Computed values

At the RPBE level, a Ni2GaO4(100) slab (Fd-3m) shows a RPBE adsorption energy of COOH of -1.02 eV.
According to rev-vdW-DF2, Ge2PbCl7F (Cm) (constrained to the Ge2SnCl7F lattice) has a CBM effective mass of 0.96 mₑ.
At the r2SCAN+rVV10 level, a Pnma LaYO3 (001)/Immm K2PtS2 (011) stack shows a work of interfacial separation of 0.61 J/m^2, a shortest interfacial contact distance of 2.50 Å and an interface dipole of 0.89 eV.
According to r2SCAN, Ca2GaSbO6 (P2_1/c) has an electron–LO-phonon coupling constant α_e of 1.86, an electron polaron stabilization energy of 132 meV, an effective mass of the electron polaron of 0.66 mₑ, a hole Fröhlich coupling constant of 4.51, a binding energy of the hole polaron of 334 meV and a m_pol (holes) of 8.7 mₑ.
At the r2SCAN+rVV10 level, Cd4Se3S (Pmn2_1) (at a temperature of 300 K) shows a median mean free path (MFP) of heat-conducting phonons of 130 nm, a median v_g (heat carriers) of 1.5 km/s and a median relaxation time of heat-carrying phonons of 85 ps.
At the r2SCAN+rVV10 level, CsBr2Cl6 (C2/c) shows a ΔE_f of -0.62 eV per atom.
According to r2SCAN, Ga2TeSe (R-3m) (+4.5% shear strain between [11-20] and [1-100]) has a calculated band gap of 0.00 eV. As measured, GaTe0.5Se0.5 (alloy, monoclinic, C2/m) has a band gap of 1.8 eV (nanostructure, photoluminescence).
At the r2SCAN+rVV10 level, a Fm-3m Cu (100)/I4/m Ti4O5 (001) stack shows a work of interfacial separation of 1.80 J/m^2, a shortest interfacial contact distance of 2.35 Å and a contact potential difference V_CPD of 2.54 eV.